DFT results

CsSbTe2 [R3m] | r2SCAN+rVV10 | calculated band gap Eg: 0.94 eV
TiP2 [P6/mmm] | DFT (PBEsol) | crystal density: 4.340 g/cm3 | average nearest-neighbor distance: 2.495 Å | lattice parameter along the a axis: 4.084 Å | lattice parameter c: 2.909 Å | mean bond length between the P site and its 3 nearest neighbours: 2.358 Å [lab value: TiP2 (phase not stated): density 4.272 g/cm³ (X-ray)]
wurtzite InN [P63mc] | DFT (PBEsol) | minimum optical phonon frequency ω_min at the Γ point (imaginary modes negative): 83.73 1/cm
PbRb2GeBr6 [Pc] | DFT (PBE) | E_form: -1.20 eV/atom
Ag4Yb [I4/m] | PBEsol, quasi-harmonic to first order | average linear thermal expansion coefficient at 300 K (PBEsol): 20.6 ppm/K | Grüneisen γ (PBEsol, 300 K): 2.38 | PBEsol thermal pressure coefficient at 300 K: 5.29 MPa/K
NiTlCl3 [Pm-3m] | r2SCAN+U+rVV10 fit to orders, Monte Carlo | Néel point from a spin-model fit to magnetic orders: 365 K [lab value: NiTlCl3 (P63/mmc): Néel temperature 13 K (magnetic susceptibility)]
Cu3NaTe2 [R-3m] | DFT (r2SCAN) | crystal density: 6.29 g/cm3 | energy above the convex hull of competing phases: 59 meV/atom | E_coh per atom: 3.17 eV/atom
SrBaLi4Te4 [P-3m1] | HSEsol | magnetic moment per atom: 0.00 Bohr magnetons per atom
2H-ZnS | DFT (PBEsol) | Voigt–Reuss–Hill shear modulus: 33.88 GPa | modulus of elasticity (Hill average): 88.99 GPa | C11: 127.0 GPa | C12: 60.72 GPa | C13: 47.21 GPa [lab value: shear modulus 33.3 GPa (single crystal), Young's modulus 87.3 GPa (single crystal), C11 122 GPa (single crystal, ultrasonic), C12 59 GPa (single crystal, ultrasonic), C13 50.9 GPa]
SnBaS2 [P21/c], (010) surface plane, 12.0 Å film | PBE+D3 | specific surface energy: 0.37 J/m^2
SmLiS2 [P63mc] | hybrid DFT (HSE06) (remark: 4f levels left out) | calculated band gap Eg: 2.76 eV
TiLi4O4 [P4/nmm] | hybrid DFT (HSE06) | E_form: -2.32 eV/atom
Al2BePo4 [I-4] | r2SCAN+rVV10 | E_form: -0.23 eV/atom
TiRa2O4 [I4/mmm] | hybrid DFT (HSE06) | calculated band gap Eg: 3.23 eV
tolovkite (IrSbS) [P213] | r2SCAN with spin-orbit coupling | CBM spin splitting (r2SCAN): 72 meV | valence-band-edge spin splitting calculated with r²SCAN: 236 meV | r2SCAN VBM valley splitting: 0.000 meV
Hf2N2Se [P63/mmc] | r2SCAN+rVV10 | E_form: -1.95 eV/atom